DFT results

B2Mn4O25S6 (P-3, No. 147), (10-10) face, top layer O, then O and, on the other side, top layer 2 O, then O | r2SCAN+U | average surface formation energy: 0.61 J m⁻² | occupied surface-state level above the bulk VBM: 0.53 eV | depth of empty surface states below the conduction band minimum: 0.87 eV | average tensile surface stress (τ_11 + τ_22)/2: 0.2 N/m
Mg3O4Zn (Pm-3m, No. 221), Mg-site Li, in the growth that favours it most | r2SCAN with HSE06 band edges | defect formation energy at mid-gap: -0.62 eV
MgSmTl (P-62m, No. 189), hole carriers | r2SCAN+SOC (remark: The undoped crystal's own electrons and holes change the coefficient by 10 μV/K or more up to 10²⁰ per cm³ at 300 K, up to 10²⁰ at 600 K and up to 10²¹ at 900 K, and the second set's often at heavier doping and lower temperature too. Those values, of which some even have their sign reversed, hang on the overlap, and on giving electrons and holes the same relaxation time. r2SCAN can close a real gap. In the DFT code and without spin-orbit coupling, HSE06 gives these bands no gap) | thermopower at 300 K for a doping level of 1e+18 cm⁻³: -40 uV/K | thermopower at 300 K for a doping level of 1e+19 cm⁻³: -40 uV/K | thermopower at 300 K for a doping level of 1e+20 cm⁻³: -28 uV/K | thermopower at 300 K for a doping level of 1e+21 cm⁻³: 28 uV/K
Hf2Nb4ScZr (Cm, No. 8) | DFT (PBEsol) | mean density of states in a window of roughly ±0.4 eV centred on E_F: 1.397 states/eV per atom | ΔE relative to the Cmm2 ordered structure (0% unlike pairs): 4.296 meV/atom
AlAs2LiSi7 (P-3m1, No. 164) | r2SCAN meta-GGA | volume per atom: 20.8 Å3/atom
O8RaV2Zr (P-3m1, No. 164) | r2SCAN shifted to the HSE06 gap | static refractive index n(0): 1.92 | optical dielectric constant: 3.69 | refractive index n (λ = 589 nm): 1.97 | zero-frequency electronic birefringence Δn(0): 0.058 | birefringence value (Δn) at λ = 589 nm: 0.057 | Abbe number (ν_d): 25
Cd2EuP2 (P-3m1, No. 164) | revPBE | lattice constant a: 4.396 Å | c lattice constant: 7.186 Å [measured: a = 4.325, c = 7.177 Å (trigonal CaAl2Si2-type, 298 K, XRD)]
BiCd6Mg6P23Sn12 (P1, No. 1), (110) face | r2SCAN meta-GGA | γ_surf: 0.70 J m⁻²
Au3ScSn4Sr2 (P-4m2, No. 115) | r2SCAN meta-GGA | bare intraband plasma frequency ħω_p: 3.71 eV | minimum unscreened plasma energy over polarizations: 1.51 eV | lowest plasmon energy: 12.06 eV | −ε′/ε″ (633 nm): 0.04 | solar absorptance of an opaque sample: 46 % | daylight transmittance of a 10 nm film: 31 %
CuRh4Zn5 (P4/mmm, No. 123) | r2SCAN meta-GGA | plasma frequency: 5.83 eV | root mean square (RMS) electron velocity on the Fermi surface: 6.87 ×10⁵ m/s | figure of merit ρ_0λ: 10.5 ×10⁻¹⁶ Ω m² | ħω_p,min: 4.72 eV | highest plasma frequency ω_p in any direction: 6.31 eV | ρ × λ (best axis): 8.62 ×10⁻¹⁶ Ω m²
Bi2MgNi2Ti (I-42d, No. 122) | r2SCAN meta-GGA | electron effective mass m_n* (density of states): 3.2 m_e | conduction band effective density of states N_c at 300 K: 1.4e+20 cm⁻³ | CB1–CB2 separation: 0.00 eV | valence-band hole effective mass: 0.77 m_e | DOS effective mass m*_DOS (holes): 0.83 m_e | N_v at 300 K: 1.9e+19 cm⁻³
Cu2InLu2 (P4/mbm, No. 127) | r2SCAN meta-GGA | Lu 5d partial density of states at the Fermi level per eV per Lu atom: 1.01 | Lu 4f partial density of states at the Fermi level per eV per Lu atom: 0.003 | Cu 3d partial density of states at the Fermi level per eV per Cu atom: 0.090 | In 5s partial density of states at the Fermi level per eV per In atom: 0.019 | In 5p partial density of states at the Fermi level per eV per In atom: 0.43
B2Ca2GeO7 (P-42_1m, No. 113), conduction electrons | r2SCAN+SOC | thermopower at 600 K for a doping level of 1e+18 cm⁻³: -521 uV/K | thermopower at 600 K for a doping level of 1e+19 cm⁻³: -325 uV/K | thermopower at 600 K for a doping level of 1e+20 cm⁻³: -146 uV/K | thermopower at 600 K for a doping level of 1e+21 cm⁻³: -48 uV/K
F6HgNaRb2 (I4/m, No. 87), (100) face, 9.2 Å film | HSE06 hybrid DFT (remark: doubtful: it includes the strain energy of another functional's geometry) | γ_surf: 0.29 J m⁻²
Al3Pt2Sc2Si (Cm, No. 8) | r2SCAN meta-GGA | ρλ along the worst axis: 48.4 ×10⁻¹⁶ Ω m²
CSi7 (I-42m, No. 121) | MACE-MPA-0 (machine-learned potential) | volume per atom: 17.3 Å3/atom
orthorhombic TlF(100)/cubic Cu3NbS4(110) junction | r2SCAN+rVV10 | shortest interfacial contact distance: 1.94 Å
cubic CdSe(110)/spinel Mg2GeO4(110) junction | r2SCAN+rVV10 | work of separation W_sep: 1.32 J m⁻² | shortest interfacial contact distance: 2.13 Å | interface dipole: -0.67 eV
AcBaN4Np (I4mm, No. 107) | r2SCAN meta-GGA | electron effective mass m_n* (density of states): 16 m_e | conduction band effective density of states N_c at 300 K: 1.6e+21 cm⁻³ | CB1–CB2 separation: 0.18 eV | valence-band hole effective mass: 2.1 m_e | DOS effective mass m*_DOS (holes): 5.9 m_e | N_v at 300 K: 3.6e+20 cm⁻³
HfMn4Sc (F-43m, No. 216) | DFT (PBEsol) | mean density of states in a window of roughly ±0.4 eV centred on E_F: 1.208 states/eV per atom | maximum site-projected spin moment: 0.494 μB
F5NiSc (C2/c, No. 15) | r2SCAN+U | formation energy per atom: -3.39 eV/atom
Pt2RbS3 (R-3m, No. 166), S-site P | r2SCAN with HSE06 band edges | (0/+) level relative to the valence band maximum: 0.74 eV | (0/+) level's depth below the conduction band minimum: 1.43 eV | (-/0) level relative to the valence band maximum: 1.32 eV | (-/0) level's depth below the conduction band minimum: 0.84 eV
non-crystalline Si33.33O66.67, Si-site Mo | HSE06 hybrid DFT (remark: this method missed its lab check; a learned potential made the glass; HSE06 spreads holes too much in silica; often inside a band) | σ[ε_vert(0→-1) − E_VBM] over sites: 0.24 eV
AlCrV2 (P4/mmm, No. 123) | r2SCAN+SOC | V orbital moment for magnetization along the c axis: -0.021 μB | orbital moment μ_L of V for spins parallel to the a axis: -0.023 μB
non-crystalline 37La2O3-51.9TiO2-11.1Sc2O3 (mol%) | r2SCAN with HSE06's shift (remark: a learned potential made the glass) | computed Tauc gap energy E_T: 4.65 eV | n(633 nm): 2.144
BaCaMnS3 (Cmcm) | r2SCAN+rVV10 | average Bader charge of Ba: 1.50 e | average Bader charge of Ca: 1.50 e | average Bader charge of Mn: 1.09 e | average Bader charge of S: -1.36 e
CoGaIrY2 (Imm2, No. 44) | r2SCAN meta-GGA | average cobalt spin moment with its induced spin polarisation included: 1.02 μB
In2Nb2Ti3 (C2/m, No. 12) | r2SCAN meta-GGA | number of electrons in occupied 3d states per Ti atom: 2.8 | DOS-weighted average of E − E_F over occupied Ti 3d states: -1.27 eV | number of electrons in occupied 4d states per Nb atom: 4.4 | DOS-weighted average of E − E_F over occupied Nb 4d states: -1.63 eV | number of electrons in occupied 5s states per In atom: 1.1 | DOS-weighted average of E − E_F over occupied In 5s states: -6.24 eV
CuSiSr2 (P2_1/m, No. 11) | r2SCAN meta-GGA | formation energy per atom: -0.30 eV/atom
Tl2SeBr4 (I4/mmm), gap: HSE06, wavelength: 589, thickness: 500 | r2SCAN with independent particles and HSE06's gap, where absorption reaches 1 per μm (remark: by direct transitions alone, 0.99 eV above the indirect gap) | E(α = 1 μm⁻¹): 3.26 eV
Ba3MgO9TiW (P6_3mc, No. 186) | r2SCAN meta-GGA | energy above the hull (EAH): 10 meV/atom | cohesive energy: 6.20 eV/atom | ρ: 6.53 g/cc | ΔH_f (incl. SOC): -3.129 eV/atom
Ca4N4Np (C2/m, No. 12) | r2SCAN meta-GGA | number of electrons in occupied 6d states per Np atom: 1.9 | neptunium 6d band centre (filled states only, valence band top at zero): -3.33 eV | number of electrons in occupied 5f states per Np atom: 3.7 | neptunium 5f band centre (filled states only, valence band top at zero): -1.66 eV | number of electrons in occupied 2p states per N atom: 4.3 | nitrogen 2p band centre (filled states only, valence band top at zero): -2.56 eV